formula	symmetry	system	method	remark	result	expt.
Mg4NiO5	C2/m, #12	spins parallel	PBEsol+U	-	maximum atom-resolved spin moment 1.656 μB	-
ScHfCoZn	P4mm, #99	spins ferromagnetic	TASK	doubtful	maximum atom-resolved spin moment 1.347 μB	-
HfVBr6	P-31m, #162	spins up-up-down	rev-vdW-DF2	-	maximum atom-resolved spin moment 2.432 μB; ΔE vs. the state converged from a ferromagnetic initial guess -44.85 meV per V atom	-
MnInF6	R-3m	-	HISS	-	maximum atom-resolved spin moment 2.613 μB	-
Rb3RhO4	I4/mmm, #139	-1% uniaxial strain along [100]	r²SCAN	-	maximum atom-resolved spin moment 0.931 μB; strain energy E_s 0.468 meV per atom; uniaxial stress (tension positive) -0.691 GPa	-
Ba2ScFeO6	Fm-3m	-	r²SCAN	not the ground state	maximum atom-resolved spin moment 2.438 μB	-
Cd5ZnSTe5	Pmm2, #25	neutral Cd self-interstitial (Cd_i), 24-atom cell	r2SCAN+rVV10	-	maximum atom-resolved spin moment 0.023 μB	-
LuNiF5	C2/c, #15	-	r²SCAN	-	maximum atom-resolved spin moment 1.778 μB	-
AlCoF6	R-3, #148	-	HSE06	-	maximum atom-resolved spin moment 3.357 μB	-
EuAgSeF	P4/nmm, #129	+3% uniaxial strain along [110]	PBEsol+U	-	maximum atom-resolved spin moment 6.738 μB	-
FrRuF6	R-3, #148	-	PBEsol+SOC	-	maximum atom-resolved spin moment 2.055 μB; largest single-atom μ_orb (magnitude) 0.036 μB	-
TaRuMn2O8	Imm2	-	PBE+U	-	maximum atom-resolved spin moment 3.850 μB	-
VOF	P41212, #92	(001) face, 12.1 Å film	r²SCAN	-	maximum atom-resolved spin moment 1.744 μB	-
KUO3	Pm-3m	-	r²SCAN	-	maximum atom-resolved spin moment 1.081 μB	ordered moment 0.2 μB (for U, roughly, at a low temperature, by neutron diffraction, on a powder)
RbRuF6	R-3m, #166	-	RS-DDH	-	maximum atom-resolved spin moment 2.343 μB	-
K2MnCl4Br2	I4/mmm, #139	+2.4% uniaxial strain along [001]	DD-r2SCANH	-	maximum atom-resolved spin moment 3.424 μB	-
R-phase BiFeO3	-	-2% biaxial strain in the (11-20) plane	r²SCAN	-	maximum atom-resolved spin moment 3.865 μB; strain energy E_s 5.635 meV per atom; average in-plane stress (tensile positive) -3.788 GPa	unstrained BiFeO3 (perovskite, R3c): ordered moment 3.7 μB (for Fe, neutron diffraction)
SrCuSF	P4/nmm, #129	Bi substituting for S (Bi_S), 1 in 8	HLE16	-	maximum atom-resolved spin moment 0.298 μB	-
NaCrSe2	P-3m1, #164	at 4.5 GPa	HSE06	-	maximum atom-resolved spin moment 3.102 μB	NaCrSe2 (R-3m) at ambient pressure: ordered moment 2.36 μB (for Cr, powder neutron diffraction)